First-principles data

monoclinic SrGeS2 (P21/m, #11), pH: 7 | a Pourbaix diagram (r2SCAN, with tabulated energies of ions and oxides) | energy above the Pourbaix hull at pH = 7 and E = 1.23 V: 5.11 eV atom⁻¹ | fraction of non-O, non-H atoms dissolved or released as gas at pH 7 and 1.23 V: 100 % | volume of O-bearing solid corrosion products normalized to the volume of material consumed (pH 7, 1.23 V): 0.0